Calculated properties

With DFT-PBEsol, we obtain for ZrPt5Cu2 intermetallic in I4/mmm, no. 139 a bulk modulus B0 of 235 GPa.
With SevenNet-l3i5 (machine-learned potential), we obtain for Zr2Nb2CN3 in Imm2 a bulk modulus B0 of 210 GPa.
Calculations on Y4SbAsTe2 in P2/m, no. 10 with r²SCAN+rVV10 yield a bulk modulus B0 of 70 GPa.
Calculations on zinc pyrovanadate in P-1, no. 2 with DFT-r2SCAN yield a bulk modulus B0 of 109 GPa. In experiments on Zn2V2O7 (C2/c), the bulk modulus is 58 GPa (powder, synchrotron XRD under pressure).
Calculations on Co3Ni2 intermetallic in R-3m, no. 166 with DFT-r2SCAN yield a bulk modulus B0 of 218 GPa.
Calculations on Mg2ZrS4 in P4122 with DFT-r2SCAN yield a bulk modulus B0 of 71 GPa.
Calculations on hafnium ruthenium silicide (HfRu2Si2) in I4/mmm, no. 139 with PET-OMAD-S (machine-learned potential) yield a bulk modulus B0 of 194 GPa.
With DFT-PBEsol, we obtain for osmium boride (Os2B3) in P6_3/mmc, no. 194 a bulk modulus B0 of 357 GPa. As measured, Os2B3 (P63/mmc) has a bulk modulus of 396 GPa (equation of state).
With r²SCAN+rVV10, we obtain for AsTeSe in C2/m a bulk modulus B0 of 26 GPa.
Calculations on silver tin antimonide (AgSn2Sb) in R-3m, no. 166 with DFT-PBEsol yield a bulk modulus B0 of 62 GPa.
Calculations on calcium bismuth hafnium oxide (CaBi2HfO6) in R3, no. 146 with DFT-r2SCAN yield a bulk modulus B0 of 70 GPa.
Calculations on yttrium scandium magnesium carbide (YSc2MgC) in P4/mmm, no. 123 with DFT-r2SCAN yield a bulk modulus B0 of 81 GPa.
With DFT-r2SCAN, we obtain for pyrite-type PbO2 in Pa-3 a bulk modulus B0 of 161 GPa. As measured, PbO2 (rutile type, P42/mnm) has a bulk modulus of 175 GPa.
With PET-OMat-S (machine-learned potential), we obtain for CuNbAl2 intermetallic in P4/mmm, no. 123 a bulk modulus B0 of 134 GPa.
With DFT-HSE06, we obtain for B2 PdAl a bulk modulus B0 of 166 GPa.
Calculations on IrRh2Al4 intermetallic in Cmmm, no. 65 with MACE-MPA-0 (machine-learned potential) yield a bulk modulus B0 of 176 GPa.